Calculated properties

trigonal MgO8Zn7 (P3m1, trigonal), substitutional Al on the Mg site (Al_Mg), in the growth that favours it most by r²SCAN with HSE06 band edges => charge-state +1 formation energy (E_F at the VB maximum) -2.51 eV, charge-state 0 formation energy (E_F at the VB maximum) 0.26 eV
chalcopyrite AgGaSe2, Ga monovacancy (V_Ga), in the growth that favours it most by r²SCAN+rVV10 with HSE06 band edges (remark: further charges may be stable) => charge-state +3 formation energy (E_F at the VB maximum) 2.42 eV, charge-state +2 formation energy (E_F at the VB maximum) 2.16 eV, charge-state +1 formation energy (E_F at the VB maximum) 2.25 eV, charge-state -2 formation energy (E_F at the VB maximum) 3.12 eV, charge-state -3 formation energy (E_F at the VB maximum) 4.31 eV
tetragonal B2C2La (P4/mbm, tetragonal) by DFT (r2SCAN) => electronic DOS at the Fermi energy 0.18 per eV per atom
tetragonal AgCr2O8Y (I-4m2, tetragonal) by DFT (r2SCAN) => rate of change of the band gap with pressure -48.4 meV/GPa, theoretical bandgap volume deformation potential α_V 4.66 eV, theoretical hydrostatic deformation potential of the lowest direct gap (dE/d ln V) 4.66 eV, incompressibility K 96.2 GPa
Rh5Zn (Cmmm) by DFT (r2SCAN) => imaginary part of the interband dielectric function at 3 eV 14, imaginary part of the interband dielectric function at 5 eV 5.4
rhombohedral KSe2Sm (R-3m, rhombohedral), at 300 K by r²SCAN+rVV10 => heat-carrier mean free path (median) 21 nm, median heat-carrier speed 1.8 km s⁻¹, median lifetime of heat-carrying phonons 12 ps
rhombohedral C4Hf8N (R-3m, rhombohedral) by DFT (r2SCAN) => wavelength at the reflectance minimum 420 nm, reflectance R(λ_dip) 36 %
monoclinic Mn2P2S7 (C2, monoclinic) by DFT (r2SCAN) => CBM effective mass 1.90 m_0
tetragonal Ca2LiPt4Si3 (P-4m2, tetragonal) by DFT (r2SCAN) => average partial charge on lithium by Bader partitioning 0.85 e, average partial charge on calcium by Bader partitioning 1.44 e, average partial charge on platinum by Bader partitioning -1.58 e, average partial charge on silicon by Bader partitioning 0.86 e
monoclinic InO6Sr2W (P2_1/c, monoclinic) by r²SCAN+U => magnetisation μ_0M 0.087 T
tetragonal AlW2 (I4/mmm, tetragonal) by MACE-MPA-0 (machine-learned potential) => enthalpy of formation -0.01 eV per atom
monoclinic BaCoO6W (C2, monoclinic) by r²SCAN+U => theoretical smallest direct band-gap energy E_g,dir 2.09 eV, theoretical energy gap including spin-orbit interaction 1.97 eV
monoclinic O9S2Ta2 (P2_1/c, monoclinic) by DFT (r2SCAN) => electron effective mass at 3° from the a axis 3.7 m_0, electron m* (∥ b) 4.9 m_0, m_e* at 3° from the ab-plane normal 11 m_0
MgSe0.8125S0.1875/Cd0.5625Zn0.4375Se heterostructure, (001) orientation, at the in-plane lattice constant of InP by HSE06 + spin-orbit coupling => conduction band discontinuity ΔE_c (positive if higher in Cd0.5625Zn0.4375Se) -1.019 eV, valence band discontinuity ΔE_v (positive if higher in MgSe0.8125S0.1875) -0.902 eV, theoretical bandgap of MgSe0.8125S0.1875 3.606 eV, theoretical bandgap of Cd0.5625Zn0.4375Se 1.684 eV
a-Si–Zr–O–N (35 at.% Si, 3.5 at.% Zr, 30.8 at.% O and 30.8 at.% N) by r²SCAN+rVV10 (remark: a learned potential made the glass) => volumetric mass density 2.95 g/cm^3
trigonal Cl6MgNaPb (P-31c, trigonal) by r²SCAN+rVV10 => effective density of states for holes at T = 300 K 9.9e+20 cm⁻³, ΔE to next VB (same spin) 0.00 eV, splitting between the highest spin-up and highest spin-down valence states 1.00 eV
orthorhombic FOV (Pmn2_1, orthorhombic) by r²SCAN+U => electron DOS effective mass 3.9 m_0, N_c at 300 K 1.9e+20 cm⁻³, energy separation to the next conduction band of the same spin 0.00 eV, E_CBM(opposite spin) − E_CBM 1.46 eV, m_h 2.1 m_0, effective hole mass for density of states calculations 1.4 m_0
rhombohedral RbErO2(0001) on an orthorhombic LaYO3(110) substrate by r²SCAN+rVV10 => W_sep 0.43 J/m², shortest nearest-neighbour distance across the interface 2.75 Å, interface dipole -1.18 eV
tetragonal Br2Cs2F4Rh (I4/mmm, tetragonal) by r²SCAN+rVV10 => distance to the convex hull 34 meV per atom, atomisation energy per atom 3.59 eV per atom, crystal density 4.78 g/cm^3
tetragonal CuHf3Zn2 (P4/mmm, tetragonal) by DFT (r2SCAN) => mean Bader basin volume V_Bader of Hf 16.2 Å³, mean Bader basin volume V_Bader of Cu 18.1 Å³, mean Bader basin volume V_Bader of Zn 18.7 Å³
tetragonal PdPtSTe (P4_22_12, tetragonal) by hybrid DFT (HSE06) => enthalpy of formation -0.38 eV per atom
orthorhombic Ca3GeO(110) covered by rhombohedral MgAl2Se4(0001) by r²SCAN+rVV10 with HSE06 band edges => valence band discontinuity ΔE_v (positive if higher in MgAl2Se4) -1.86 eV, conduction band discontinuity ΔE_c (positive if higher in MgAl2Se4) -0.51 eV
tetragonal AgAu4CuPd2 (P4/mmm, tetragonal) by DFT (r2SCAN) => imaginary part of the interband dielectric function at 3 eV 10, imaginary part of the interband dielectric function at 5 eV 4.7
monoclinic TaW3 (P2/m, monoclinic) by PBEsol + spin-orbit coupling => maximum phonon energy 28 meV
NH4LiBeF4 (Pna21), holes by HSE06 + spin-orbit coupling (remark: The holes are so heavy that they may hop rather than move in bands, which the calculation assumes) => highest power factor normalised by the relaxation time at 300 K 5.4 ×10¹⁰ W/(m K² s), highest power factor normalised by the relaxation time at 600 K 5.1 ×10¹⁰ W/(m K² s), highest power factor normalised by the relaxation time at 900 K 4.3 ×10¹⁰ W/(m K² s)
orthorhombic B6Ca3Rh8 (Fmmm, orthorhombic), holes by r²SCAN + spin-orbit coupling (remark: The undoped crystal's own electrons and holes change the coefficient by 10 μV/K or more up to 10²¹ per cm³ at 300 K, up to 10²¹ at 600 K and up to 10²¹ at 900 K, and the second set's often at heavier doping and lower temperature too. Those values, of which some even have their sign reversed, hang on the overlap, and on giving electrons and holes the same relaxation time. r2SCAN can close a real gap) => thermoelectric power at 300 K and a carrier density of 1e+18 cm⁻³ 0 uV/K, thermoelectric power at 300 K and a carrier density of 1e+19 cm⁻³ 0 uV/K, thermoelectric power at 300 K and a carrier density of 1e+20 cm⁻³ 0 uV/K, thermoelectric power at 300 K and a carrier density of 1e+21 cm⁻³ -1 uV/K
wurtz-kesterite Li2S4SnZn by r²SCAN + spin-orbit coupling => r2SCAN+SOC band gap 2.72 eV; vs measured: band gap = 2.87 eV (powder, diffuse reflectance)
NiIrGa3 (P3m1) by r²SCAN+rVV10 => enthalpy of formation -0.43 eV per atom
orthorhombic Bi2SSe2 (Pnma, orthorhombic), substitutional Ni on the Bi site (Ni_Bi), site 4c at 0.01 0.25 0.17 by r²SCAN+rVV10 with HSE06 band edges (remark: further charges may be stable) => ZPL (h⁺ capture at q = +2) 0.96 eV, lattice relaxation energy for hole capture by the +2 charge state 0.61 eV, mean phonon energy E_ph for capture of a hole by the +2 charge state 17 meV, lower-bound Huang-Rhys factor for capture of a hole by the defect with charge +2 36.8, classical barrier for nonradiative hole capture in charge state +2 0.05 eV
tetragonal In3LaZn (I4mm, tetragonal) by DFT (r2SCAN) => imaginary part of the interband dielectric function at 3 eV 15, imaginary part of the interband dielectric function at 5 eV 4.9
triclinic GdLa3N4 (P1, triclinic) by DFT (r2SCAN) => CBM effective mass 0.87 m_0
orthorhombic CuGe2Pt (Pnnm, orthorhombic) by r²SCAN+rVV10 => volume per atom 16.0 Å3/atom